RuPt (space group P4/nmm) / r2SCAN meta-GGA / volume per atom 14 A^3/atom
Ba$_2$SrPt (space group Cmmm) / r²SCAN+rVV10 / volume per atom 48 A^3/atom
Ba2AuZnGe2 (space group P-6m2) / r2SCAN meta-GGA / volume per atom 28 A^3/atom
Ag$_6$InSn (space group Cmme), (2+2) SL / GGA-PBEsol / volume per atom 18 A^3/atom
ordered PbZr$_{0.75}$Ti$_{0.25}$O$_3$ (space group I4mm) / r²SCANh / volume per atom 14 A^3/atom
PtSnSe (space group P2$_1$3) / r²SCAN+rVV10 / volume per atom 21 A^3/atom
LaZr$_3$N$_4$ (space group P6$_3$/mmc) / r2SCAN meta-GGA / volume per atom 13 A^3/atom
Zr$_5$TaSi$_4$ (space group P4/m) / PET-OMAD-S (machine-learned potential) / volume per atom 18 A^3/atom
BaAg$_2$SbSi (space group I4mm) / r²SCAN-L / volume per atom 25 A^3/atom
Ca$_4$PdCu$_3$ (space group Pmm2) / r2SCAN meta-GGA / volume per atom 24 A^3/atom
indium diiodide (space group Pnna) / r²SCAN+rVV10 / volume per atom 42 A^3/atom; vs measured: volume = 42.98 Å³/atom (diffraction)
Zr3Sn (space group Pm-3m) / r2SCAN meta-GGA / volume per atom 22 A^3/atom; vs measured: Zr3Sn (Pm-3n): volume = 22.31 Å³/atom (diffraction)
thionyl fluoride (space group P2$_1$/c) / r²SCAN+rVV10 / volume per atom 15 A^3/atom
CaIrGaSn (space group Cmc2$_1$) / r2SCAN meta-GGA / volume per atom 21 A^3/atom
La$_4$CdNiO$_4$ (space group Cmmm) / vdW-DF2 / volume per atom 23 A^3/atom
Mg4NbO5 (space group I4/m) / PET-OMat-S (machine-learned potential) / volume per atom 10 A^3/atom
Ge$_3$Pb$_6$C (space group R3m) / GGA-PBEsol / volume per atom 31 A^3/atom
Ag$_3$POTe$_3$ (space group Cm) / HSE06 hybrid DFT / volume per atom 28 A^3/atom
Cs2PtTe2 (space group Immm) / r²SCAN+rVV10 / volume per atom 37 A^3/atom
ZnAuSCl (space group Pmc21) / HSEsol / volume per atom 24 A^3/atom
Rh$_2$CoPtAl$_4$ (space group R$\bar{3}$m) / GGA-PBEsol / volume per atom 13 A^3/atom
Sr2Sn2SeS3 (space group Cm) / r2SCAN meta-GGA / volume per atom 28 A^3/atom
InMoO4 (space group P21/c) / r²SCAN+U / volume per atom 12 A^3/atom
C3H7O5P (space group P21/c) / r²SCAN+rVV10 / volume per atom 9 A^3/atom; vs measured: volume = 9.56 Å³/atom (296 K, diffraction)
GeB$_{39}$As$_{37}$Te (space group P3) / HSE06 hybrid DFT / volume per atom 14 A^3/atom
Mo2ZnO4 (space group Fd-3m), -1.5% uniaxial strain along [110] / r2SCAN meta-GGA / volume per atom 11 A^3/atom
BaMg (space group Pmma) / HSE06 hybrid DFT / volume per atom 42 A^3/atom
BaPt$_2$As (space group I$\bar{4}$2d), external pressure of 0.5 GPa / HSE06 hybrid DFT / volume per atom 27 A^3/atom
HfScIr$_2$ (space group Fm$\bar{3}$m) / r2SCAN meta-GGA / volume per atom 17 A^3/atom
Mg$_3$MnScN$_4$ (space group P2/m) / r2SCAN meta-GGA / volume per atom 12 A^3/atom
Ti$_2$WRh$_9$ (space group R3m) / r2SCAN meta-GGA / volume per atom 14 A^3/atom
gallium monoxide (space group Imm2) / r2SCAN meta-GGA / volume per atom 15 A^3/atom